Computed values

Within r2SCAN+rVV10, PbGa2Se2S2 [Cccm] is found to have a computed bandgap energy of 2.45 eV.

C11H14N4 [P-1] was studied in r2SCAN+rVV10, where its hole effective mass mh* at 10° to the [110] axis equals 3.3 mₑ, its hole effective mass mh* at 10° to the [1−10] axis equals 20 mₑ and its hole effective mass at 9° from the normal to the ab plane equals 34 mₑ.

Within HSE06 hybrid DFT, Cr3 Mn3 O8 [C2/m, no. 12] is found to have a computed minimum direct energy gap of 2.72 eV.

The (11-20) surface of AgCuF6 [R-3] (7.9 Å film) was studied in r2SCAN meta-GGA, where its surface electron affinity (EA) equals 8.83 eV.

Within r2SCAN+D4, ordered Ta2Se0.5S0.5 [P4mm, no. 99] is found to have a computed bandgap energy of 0.00 eV.

Within SevenNet-l3i5 (machine-learned potential), Ba1 Ge1 O6 Os1 [P312, no. 149] (remark: without LO-TO splitting) is found to have an ω_max(Γ) of 716 cm^-1.

Pd4 Zn5 Zr1 [P4/mmm, no. 123] was studied in r2SCAN+SOC, where its computed bandgap energy equals 0.00 eV.

Within DFT (PBEsol), CrAl8 [I4/mmm] is found to have a volume per atom of 15.5 Å^3/atom.

As1 S4 Sc1 [I-4, no. 82] was studied in r2SCAN meta-GGA (remark: without LO-TO splitting), where its ω_max(Γ) equals 408 cm^-1.

Within r2SCAN+rVV10 shifted to the HSE06 gap, Al2 Se4 Sn1 [Cccm, no. 66] is found to have a computed E_onset − Eg of 0.32 eV, a lowest photon energy with direct absorption coefficient α_dir ≥ 10 μm⁻¹ of 2.81 eV, a direct optical absorption coefficient α at λ = 589 nm of 0.00 per μm and an ideal solar conversion efficiency of a 0.5 micron thick PV cell without phonon-assisted absorption of 8.6 %.

Ti2NbV2B6 [Cmmm] was studied in r2SCAN meta-GGA, where its mean Bader basin volume V_Bader of Ti equals 8.9 Å3, its mean Bader basin volume V_Bader of Nb equals 11.0 Å3, its mean Bader basin volume V_Bader of V equals 10.0 Å3 and its mean Bader basin volume V_Bader of B equals 9.4 Å3.

Within r2SCAN meta-GGA, Ti6Nb5Pd [Immm] is found to have a ρ of 6.97 g/cm3.

As2 Cu1 O8 Zn2 [P-1, no. 2] (T/K = 600) was studied in r2SCAN meta-GGA, where its wavenumber below which vibrational modes carry 50% of the heat current equals 58 cm^-1 and its wavenumber below which vibrational modes carry 90% of the heat current equals 170 cm^-1.

Within DFT (PBE), Ca3 In7 Ni2 [Cmmm, no. 65] is found to have a lattice parameter a of 4.703 Å, a lattice parameter b of 27.00 Å and a unit cell dimension c of 4.675 Å.

Within r2SCAN meta-GGA, Ir1 Rh2 Y4 [R-3m, no. 166] is found to have an elastic stiffness constant C11 of 143 GPa, an elastic stiffness constant C12 of 69.2 GPa, an elastic stiffness constant C13 of 75.9 GPa, an elastic stiffness constant C33 of 118 GPa, an elastic stiffness constant C44 of 52.3 GPa and an elastic stiffness constant C14 of 19.0 GPa.

Electron transport in Be1 Mg1 P4 Si2 [I-4, no. 82] was studied in HSE06 with spin–orbit coupling, where its maximum power factor per unit relaxation time (PF/τ) for Seebeck magnitudes ≥ 100 μV/K at 300 K equals 2.8 ×10¹⁰ W/(m K² s) and its maximum power factor per unit relaxation time (PF/τ) for Seebeck magnitudes ≥ 100 μV/K at 600 K equals 24 ×10¹⁰ W/(m K² s).

Cs3Ca2H7 [Cmmm] was studied in r2SCAN+rVV10, where its shortest Ca–H bond length equals 2.24 Å and its shortest Cs–H bond length equals 3.18 Å.

In2 N2 Sr1 [P6_3/mmc, no. 194] was studied in r2SCAN with spin–orbit coupling (remark: The undoped crystal's own electrons and holes change the coefficient by 10 μV/K or more up to 10¹⁹ per cm³ at 900 K, and the second set's often at heavier doping and lower temperature too. Those values hang on the gap, and on giving electrons and holes the same relaxation time. r2SCAN usually makes a gap too narrow. HSE06 gives these bands a gap of 1.12 eV), where its a-axis electrical conductivity per relaxation time σ/τ of the undoped material at 600 K equals 0.0069 ×10¹⁸ per Ω m s, its a-axis electrical conductivity per relaxation time σ/τ of the undoped material at 900 K equals 0.092 ×10¹⁸ per Ω m s, its intrinsic c-axis conductivity per unit relaxation time (σc/τ) at T = 600 K equals 0.018 ×10¹⁸ per Ω m s and its intrinsic c-axis conductivity per unit relaxation time (σc/τ) at T = 900 K equals 0.22 ×10¹⁸ per Ω m s.

B2 Ga1 Rh5 Zn2 [P4/mbm, no. 127] was studied in r2SCAN meta-GGA, where its real permittivity ε′ at 633 nm equals 2.3 and its imaginary part of the relative permittivity at 633 nm equals 16.

Ir2 Mg1 Mn1 [P4/mmm, no. 123] was studied in r2SCAN meta-GGA, where its ωp equals 3.55 eV, its RMS Fermi velocity equals 4.02 ×10⁵ m/s, its resistivity–mean free path product (ρλ) equals 17.2 ×10⁻¹⁶ Ω m², its lowest Drude plasma frequency equals 3.42 eV, its largest principal value of ωp equals 3.80 eV and its ρλ product along the best axis equals 17.2 ×10⁻¹⁶ Ω m².

Mn2 Ti4 Y1(101) surface [I4/mmm, no. 139] was studied in r2SCAN meta-GGA, where its work function Φ equals 3.61 eV.

Within DFT (PBEsol), F6 Hf1 Zn1 [R-3, no. 148] (remark: doubtful: two programs disagree under PBEsol) is found to have a formation energy of -3.22 eV atom⁻¹.

As measured, P (black phosphorus (orthorhombic), Cmce) has a band gap of 0.33 eV (4.4 K, scanning tunneling spectroscopy). Within r2SCAN meta-GGA, elemental phosphorus (P) [P-3m1, no. 164] is found to have a r2SCAN gap without SOC of 0.35 eV.

Within r2SCAN with HSE06's shift, glassy Si27.3P5.2O67.5 (remark: a learned potential made the glass) is found to have a computed Tauc gap of 7.85 eV and a refractive index at 633 nm of 1.478.

Cu4 S2 Se1 Sn2 Te3 [P1, no. 1] was studied in DFT (PBEsol), where its volume per atom equals 24.1 Å^3/atom.

Ag2 Cu1 N4 O12 [P-1, no. 2] was studied in r2SCAN meta-GGA, where its energy above the convex hull equals 0.0 meV/atom, its cohesive energy equals 3.65 eV atom⁻¹ and its ρ equals 3.67 g/cm3.

Au6 Bi1 Sn1 [Pmm2, no. 25] was studied in r2SCAN meta-GGA, where its DOS at the Fermi level equals 0.32 per eV per atom.

Measurements on NbN (phase not stated) find a work function of 3.92 eV. anti-NiAs-type niobium(III) nitride(10-11) surface was studied in r2SCAN meta-GGA, where its work function Φ equals 3.72 eV.

Ag1 Cs1 O6 P2 [P2_1/c, no. 14] was studied in r2SCAN meta-GGA, where its effective mass of electrons at an angle of 18° to [10−1] equals 0.58 mₑ and its effective mass of electrons in the plane perpendicular to that direction equals 0.53 mₑ.

Within HSE06 hybrid DFT, Hf5O9S [P21/c] is found to have a computed bandgap energy of 2.15 eV.

Au4 Cu5 Mn1 [C2/m, no. 12] was studied in r2SCAN meta-GGA, where its zz component of the Mn electric-field-gradient tensor in its principal axis system equals 1.96 ×10²¹ V/m², its asymmetry parameter η of the Mn EFG tensor equals 0.66, its absolute value of eQV_zz/h at the manganese nucleus equals 15.7 MHz and its position of the highest-frequency peak in the manganese NQR spectrum equals 4.38 MHz.

Within HSE06+D3, a freestanding sheet of diantimony trisulfide (Sb2S3) [P-1, no. 2] (2 layers thick) is found to have a cleavage energy of 0.23 J/m2.